We ran DFT-PBEsol on orthorhombic NbLi₃O₄ (space group Imm2) (remark: without LO-TO splitting) and found that its highest optical phonon frequency at Γ is 874 cm^-1.
When CuSbTeO6 (space group P-31c) is calculated with PBEsol+U (remark: without LO-TO splitting), the highest optical phonon frequency at Γ is 652 cm^-1.
When cubic In₂Ni (space group Fm3̄m) (+2% (001) biaxial strain, out-of-plane dimension fixed) is calculated with DFT-PBEsol (remark: without LO-TO splitting), the highest optical phonon frequency at Γ is 165 cm^-1.
When Ba2Ir3O10 (space group C2/m) is calculated with DFT (r2SCAN) (remark: has imaginary modes; without LO-TO splitting), the highest optical phonon frequency at Γ is 779 cm^-1.
We ran DFT (r2SCAN) on tetragonal PbCd₂S₂Te (space group I4̄m2) (with the lattice vectors of Cd₂HgS₂Te) (remark: without LO-TO splitting) and found that its highest optical phonon frequency at Γ is 275 cm^-1.
When triclinic PtCoSr₂O₆ (space group P1̄) is calculated with r2SCAN+U (remark: has imaginary modes; without LO-TO splitting), the highest optical phonon frequency at Γ is 709 cm^-1.
When CuAu-ordered AlInAs₂ (space group P4̄m2) is calculated with r2SCAN+rVV10 (remark: without LO-TO splitting), the highest optical phonon frequency at Γ is 354 cm^-1.
When monoclinic TiZrCa₂O₆ (space group C2/m) is calculated with DFT (r2SCAN) (remark: without LO-TO splitting), the highest optical phonon frequency at Γ is 809 cm^-1.
When orthorhombic MoNb (space group Cmmm) is calculated with PET-OMAD-S (machine-learned potential) (remark: without LO-TO splitting), the highest optical phonon frequency at Γ is 236 cm^-1.
We ran PET-MAD-S 1.6 (machine-learned potential) on cubic AgTeF₆ (space group Fm3̄m) (biaxially strained by +2.4% in the (111) plane) (remark: without LO-TO splitting) and found that its highest optical phonon frequency at Γ is 452 cm^-1.
When trigonal V₂MnCaK₂O₈ (space group P3̄m1) is calculated with PET-OMat-S (machine-learned potential) (remark: without LO-TO splitting), the highest optical phonon frequency at Γ is 943 cm^-1.
We ran DFT-PBEsol on tetragonal ZnMgO₂ (space group P4̄m2) (under 3 GPa pressure) (remark: without LO-TO splitting) and found that its highest optical phonon frequency at Γ is 559 cm^-1.
When B8 BaO (biaxially strained by -1% in the (112̄0) plane) is calculated with DFT (r2SCAN) (remark: without LO-TO splitting), the highest optical phonon frequency at Γ is 438 cm^-1. When unstrained BaO (Fm-3m) is measured, the highest zone-centre phonon is 146 cm⁻¹ (infrared TO mode).
We ran hybrid DFT (HSE06) on tetragonal HgBaSbH (space group P4/nmm) (with the lattice vectors of BaHgAsH) (remark: doubtful: it relaxed to a cell whose proportions differ from the given one's by over 8%; without LO-TO splitting) and found that its highest optical phonon frequency at Γ is 806 cm^-1.
We ran DFT (LDA) on RbZnAs (space group P-6m2) (remark: without LO-TO splitting) and found that its highest optical phonon frequency at Γ is 250 cm^-1.
We ran DFT-PBEsol on TiAlSi (space group Cmcm) (remark: without LO-TO splitting) and found that its highest optical phonon frequency at Γ is 400 cm^-1.
When monoclinic C₆H₉N₃Te₂ (space group P2₁) is calculated with rVV10 (remark: without LO-TO splitting), the highest optical phonon frequency at Γ is 3181 cm^-1.
We ran DFT-PBEsol on monoclinic GaIn₅AsPSb₄ (space group Cm) (uniaxial strain ε = +1% along [100]) (remark: without LO-TO splitting) and found that its highest optical phonon frequency at Γ is 290 cm^-1.
When In2Al2P3As (space group P-4m2) (+3% uniaxial strain along [110], other dimensions held) is calculated with DFT-PBEsol (remark: without LO-TO splitting), the highest optical phonon frequency at Γ is 397 cm^-1.
We ran DFT-PBEsol on monoclinic Sc₂Ba₂O₅ (space group C2/m) (remark: without LO-TO splitting) and found that its highest optical phonon frequency at Γ is 606 cm^-1.
We ran hybrid DFT (HSE06) on trigonal NbTaSiC₃ (space group P3m1) (with the lattice vectors of TaCrSiC₃) (remark: without LO-TO splitting) and found that its highest optical phonon frequency at Γ is 826 cm^-1.
When tetragonal HfRb₂Cl₄Br₂ (space group I4/m) is calculated with PET-OMat-S+D3(BJ) (machine-learned potential) (remark: without LO-TO splitting), the highest optical phonon frequency at Γ is 309 cm^-1.
When tetragonal Hg₂LiBSe₄ (space group I4̄) (biaxially strained by -1.5% in the (001) plane) is calculated with DFT (r2SCAN) (remark: without LO-TO splitting), the highest optical phonon frequency at Γ is 568 cm^-1.
When rhombohedral MoWO₆ (space group R3m) (uniaxial strain ε = +2% along [0001]) is calculated with PET-MAD-S 1.6 (machine-learned potential) (remark: without LO-TO splitting), the highest optical phonon frequency at Γ is 1027 cm^-1.
We ran MACE-MPA-0 (machine-learned potential) on rhombohedral ZnHg₄S₄Se (space group R3m) (remark: without LO-TO splitting) and found that its highest optical phonon frequency at Γ is 281 cm^-1.
We ran DFT (r2SCAN) on orthorhombic ScYSe₃ (space group Pnma) (remark: without LO-TO splitting) and found that its highest optical phonon frequency at Γ is 279 cm^-1.
We ran SevenNet-0 (machine-learned potential) on monoclinic Ge₇C (space group Cm) (remark: doubtful: it relaxed to a cell whose proportions differ from the given one's by over 8%; without LO-TO splitting) and found that its highest optical phonon frequency at Γ is 529 cm^-1.
We ran BLYP on rhombohedral Zn₃CdSe₄ (space group R3m) (biaxially strained by +2.4% in the (112̄0) plane) (remark: without LO-TO splitting) and found that its highest optical phonon frequency at Γ is 217 cm^-1.
When orthorhombic CuRuNb₂ (space group Cmmm) is calculated with DFT-PBEsol (remark: without LO-TO splitting), the highest optical phonon frequency at Γ is 254 cm^-1.
We ran r2SCAN+rVV10 on stannite-type CdCu₂GeTe₄ (remark: without LO-TO splitting) and found that its highest optical phonon frequency at Γ is 227 cm^-1.
When CaCu (space group Cmcm) (on the lattice of SrCu) is calculated with DFT (r2SCAN) (remark: without LO-TO splitting), the highest optical phonon frequency at Γ is 179 cm^-1.
We ran DFT (r2SCAN) on monoclinic SnScF₇ (space group P2₁/c) (remark: without LO-TO splitting) and found that its highest optical phonon frequency at Γ is 671 cm^-1.